DFT results

We ran an independent-particle absorption spectrum (r²SCAN, shifted to HSE06's gap) on lanthanum copper oxytelluride (LaCuOTe) (P4/nmm) and found that its calculated height of the onset of absorption above the band gap is 0.20 eV, its birefringence at 589 nm is 0.137 and its refractive index at 589 nm is 3.00.
We ran r2SCAN meta-GGA on Y4GeAsS2 (P2/m) and found that its mean Bader basin volume (Y) is 15.6 Å³, its mean Bader basin volume (Ge) is 33.1 Å³, its mean Bader basin volume (As) is 32.5 Å³ and its mean Bader basin volume (S) is 29.1 Å³.
We ran r2SCAN meta-GGA on NpCu2O4 (C2/m) and found that its net moment is 0.14 μB/atom.
We ran r2SCAN meta-GGA on AgAcOSe (P4/nmm) and found that its mean electron mass is 0.24 m_e.
When a neutral Al vacancy (site 1 of 3) in InAl3PAs3 (P3m1) (32-atom cell) is calculated with SCAN+rVV10 (remark: doubtful: the moment doesn't fit the electron count, so bands are partly filled on this k-mesh), the net spin moment of the cell is 1.556 μB and the largest spin moment on one atom is 0.206 μB.
We ran GGA-PBEsol on Y3Au2Si (P4/mmm) and found that its energy of formation is -0.77 eV/atom.
We ran r²SCAN+rVV10 on C26H34N2O4 (P-1) and found that its distance to the next valence band is 0.03 eV.
When Sn6AuNi3 (R-3m) is calculated with r2SCAN meta-GGA, the calculated band gap is 0.00 eV.
We ran r²SCAN+rVV10 on cubic In2O3(110) on top of tetragonal ZrO2(100) and found that its work of separation is 2.77 J/m², its shortest distance across is 2.09 Å and its interface dipole is 0.01 eV.
We ran r2SCAN meta-GGA on Cu2NiCa (R-3m) and found that its permittivity at 633 nm (ε1) is -5.7 and its permittivity at 633 nm (ε2) is 17.
We ran r2SCAN meta-GGA on InNbTe2O8 (Pca21) and found that its electron Frohlich coupling is 4.12, its electron polaron binding is 207 meV, its hole Frohlich coupling is 5.60 and its mean longitudinal polar phonon is 51 meV.
When Cu2ZnSnS4 (I-4) (on the r2SCAN structure) is calculated with HSE06 hybrid DFT, the calculated band gap is 1.30 eV.
We ran r2SCAN meta-GGA on Ag7Au2 (C2/m) and found that its density is 12.23 g/cm³, its mean distance to the nearest neighbour is 2.890 Å, its lattice constant a is 9.622 Å, its lattice constant b is 2.912 Å, its lattice constant c is 11.96 Å and its β of the conventional cell is 111.4 °.
When CuTaGeSi (P4/nmm) is calculated with optB88-vdW, the density of states within about 0.2 eV of the Fermi level is 0.234 states/eV per atom.
We ran r2SCAN meta-GGA on BeGeP2 (I-42d) (at 300 K) and found that its frequency below which heat is carried in 100 nm grains (50%) is 110 cm-1 and its frequency below which heat is carried in 100 nm grains (90%) is 282 cm-1.
We ran HSE06 hybrid DFT on a (11-20)-oriented surface of potassium hexafluoroarsenate (KAsF6) (R-3m) (11.2 Å thick film) and found that its surface ionization energy is 11.24 eV.
We ran r²SCAN+rVV10 on C16H16 (P-4n2) and found that its volume is 8.2 Å³/atom. In experiments on C16H16 (P-4n2), the volume is 8.47 Å³/atom (35 K, diffraction).
We ran GGA-PBEsol on the (100) surface of Li2RaSnSe4 (I-42m) (7.1 Å film) and found that its surface electron affinity is 3.90 eV.
We ran PET-OMat-S (machine-learned potential) on Fe3Mn2 (Fmmm) (at 3 gigapascals) and found that its volume is 11.1 Å³/atom.
We ran r2SCAN meta-GGA on Hf2MgSc2 (R-3m) and found that its states at Fermi level with spin-orbit coupling is 0.86 per eV per atom and its cohesive energy with spin-orbit coupling is 4.32 eV/atom.
When Ca2YIn2 (Pnma) is calculated with r2SCAN meta-GGA, the volume is 29.1 Å³/atom.
We ran GGA-PBEsol on the neutral point defect Ta_V in NiV3Ta2 (R-3m) (24-atom simulation cell) and found that its density of states within about 0.4 eV of the Fermi level is 1.081 states/eV per atom.
We ran r²SCAN+rVV10 with HSE06 band edges on rhombohedral NaHF2(01-12) on top of cubic AlP(110) and found that its valence offset (film less substrate) is -6.38 eV and its conduction offset (film less substrate) is 0.76 eV.
When amorphous Hf46Al30Si24 oxide is calculated with r²SCAN+rVV10 (remark: a learned potential made the glass; this method failed its lab check; its conductivities tend to be low), the Allen-Feldman thermal conductivity (600 K) is 0.931 W/(m K).